DFT results

Task: estimate the phonons alone in r2SCAN, at 300 K result for TlBa5I4 [I4/m].
Answer: electronic mean free path ℓ at room temperature calculated with r²SCAN 7.1 nm

Task: estimate the r²SCAN result for Er2Te4SO14 [P-1].
Answer: mean atomic volume 14.2 Å³/atom
As measured, it has a volume of 14.03 Å³/atom (100 K, diffraction).

Task: estimate the r2SCAN+U result for Cu3Ni4O7 [No. 1].
Answer: calculated minimum direct band gap 1.40 eV

Task: estimate the SevenNet-l3i5 (machine-learned potential) result for BaGdO2 [No. 166].
Answer: elastic tensor component C44 35.63 GPa, VRH Poisson's ratio 0.285, longitudinal wave velocity of the polycrystalline aggregate 4.371 km s⁻¹, polycrystalline transverse sound velocity 2.397 km s⁻¹ and elastic-constant Debye temperature TD 301.4 K

Task: estimate the r²SCAN result for a Ta6Zn7(20-25) slab [No. 166].
Answer: surface energy σ 2.41 J m⁻²

Task: estimate the r²SCAN result for VCoNiPt [No. 47].
Answer: 3d-projected local density of states at the Fermi level per eV per vanadium atom 1.03, 3d-projected local density of states at the Fermi level per eV per cobalt atom 0.83, 3d-projected local density of states at the Fermi level per eV per nickel atom 0.54 and 5d-projected local density of states at the Fermi level per eV per platinum atom 0.29

Task: estimate the rVV10 result for V2FeNi9 [No. 71].
Answer: net spin moment 0.29 μB/atom

Task: estimate the r²SCAN result for Cu2HgSiSe4 [Pmn21].
Answer: root-mean-square displacement of Cu along one axis at 298 K 0.136 angstrom, root-mean-square displacement of Hg along one axis at 298 K 0.155 angstrom, root-mean-square displacement of Si along one axis at 298 K 0.095 angstrom and root-mean-square displacement of Se along one axis at 298 K 0.105 angstrom

Q: What does r²SCAN give for Ti4CuN2 [No. 63]?
A: The abs. cross section per particle volume (small sphere in water, 400–700 nm) is 16 μm²/μm³ and the abs. cross section per particle volume (small sphere in water, 700–1350 nm) is 5.0 μm²/μm³.

Task: estimate the r²SCAN result for CaIrGa3 [No. 107].
Answer: average net Bader charge per Ca atom 1.43 e, average net Bader charge per Ir atom -1.50 e and average net Bader charge per Ga atom 0.02 e

Q: What does r2SCAN+rVV10 give for MoTe2 on HfNBr?
A: The binding energy Eb is 15.1 meV/Å², the interlayer separation is 3.71 angstrom and the interface dipole energy is 0.0999 eV.

Q: What does r2SCAN+U give for Y2NiAlO6 [No. 14]?
A: The ⟨μ_spin(Ni)⟩ including induced moments is 1 μ_B.

Task: estimate the Boltzmann equation in r2SCAN+U result for AgV2O6 [No. 2].
Answer: relative contribution of phonon coherences to the lattice thermal conductivity at room temperature (BTE, r2SCAN+U) 6.27 % and mean fractional linewidth ⟨Γ/ω⟩ at room temperature from the r2SCAN+U phonon Boltzmann equation 2.29 %

Task: estimate the GGA-PBEsol result for Li2RbPSe4 [I-42m].
Answer: mean atomic volume 25.1 Å³/atom

Task: estimate the MS-B86bl result for YbPt2As2 [No. 69].
Answer: density of states within about 0.4 eV of the Fermi energy 0.436 states/eV per atom

Task: estimate the r2SCAN+U+rVV10 result for vanadyl molybdate (VMoO5) [No. 8].
Answer: electron density-of-states effective mass 6.6 mₑ, CB effective density of states at room temperature 4.2e+20 per cm³, energy distance to the next-lowest conduction band with the same spin orientation 0.28 eV, ΔE from CBM to opposite-spin CBM 0.30 eV, effective hole mass 2.8 mₑ and hole density-of-states effective mass 4.0 mₑ

Q: What does r2SCAN+rVV10 give for P63/mmc Lu(10-10) on Pnma NiSi(111)?
A: The work per unit area to separate the interface into two free surfaces is 3.96 J m⁻², the shortest interfacial contact distance is 2.53 angstrom and the work function of Lu minus that of NiSi is -0.853 eV.

Task: estimate the r²SCAN result for the (0 1 0) face of ruarsite (RuAsS).
Answer: surface energy σ 1.30 J m⁻²

Task: estimate the r2SCAN+rVV10 result for Nb5Si3(110) [I4/mcm] on top of AlAsO4(01-12) [P3121] (remark: this method failed a lab check: work of separation).
Answer: work per unit area to separate the interface into two free surfaces 2.72 J m⁻²

Q: What does HSE06 give for LiTlBr4 [I-4]?
A: The calculated band gap Eg is 2.83 eV.

Task: estimate the r2SCAN, quasi-harmonic to first order result for Ni3Sb [No. 221].
Answer: average linear CTE at room temperature (r2SCAN) 14.1 ×10⁻⁶ K⁻¹, mean αL (r²SCAN, 300–1000 K) 14.9 ×10⁻⁶ K⁻¹, average Grüneisen parameter at room temperature (r2SCAN) 2.41 and isochoric temperature derivative of pressure at room temperature from r2SCAN 7.64 MPa/K

Task: estimate the r²SCAN result for Au interstitial migration in gallium phosphide (GaP) (zinc-blende, charge state +1).
Answer: migration barrier in all three dimensions 0.51 eV

Q: What does PBEsol+DMFT give for molybdenum diarsenide (MoAs2) [No. 36]?
A: The largest screened d-shell local moment in the paramagnetic phase is 0.074 μ_B, the largest instantaneous d-shell magnetic moment is 1.733 μ_B and the quasiparticle mass renormalisation is 1.108.

Task: estimate the r2SCAN+U+rVV10 result for Cs2KMn3Cl9 [No. 160].
Answer: mean atomic volume 26.7 Å³/atom

Q: What does r2SCAN+U give for Zn3CoAl8O16 [No. 115]?
A: The energy above the convex hull is 0.0 meV per atom and the mass density is 4.57 g/cm^3.

Task: estimate the r²SCAN result for the neutral point defect V_O (on the site with bonds of Zr 2.03, Hf 2.13, Zr 2.16 Å) in HZO (HfZrO4) (ordered ferroelectric, charge state 0) (remark: this method missed its lab check).
Answer: E_form vs. ½ O2(g) 6.69 eV

Q: What does r2SCAN+U+rVV10 give for Al2TiCl8 [No. 14]?
A: The mean-field transition temperature TMF is 4.0 K and the paramagnetic Curie–Weiss temperature is -4.0 K.

Q: What does HSE06 give for RbKO2 [C2/c] (+2.25% uniaxial strain along [001])?
A: The longest K–neighbour distance in the first coordination sphere is 2.887 angstrom and the average transverse strain is -0.697 %.

Task: estimate the r²SCAN result for LaRhAuGe2 [No. 129].
Answer: average net Bader charge per La atom 1.62 e, average net Bader charge per Rh atom -0.92 e, average net Bader charge per Au atom -0.69 e and average net Bader charge per Ge atom -0.01 e

Task: estimate the PBEsol+DMFT at 600 K with a fixed double counting result for Mn2ZnC [No. 194].
Answer: percentage of magnetic-ion-derived states at the poorer edge of the DMFT gap Eg, reported as 0 if Eg is zero or set by a wide band 0.00 %

Task: estimate the r2SCAN+rVV10 result for the (10-2) surface of CaLaGa3OS6 [P21].
Answer: surface ionization energy 5.34 eV

Task: estimate the r2SCAN+rVV10 result for amorphous C83Si17 at 2.318 g/cm³ (remark: a learned potential made the glass; this method failed its lab check; its conductivities tend to be low).
Answer: Allen–Feldman thermal conductivity κAF at T = 600 K 1.69 W/(m K)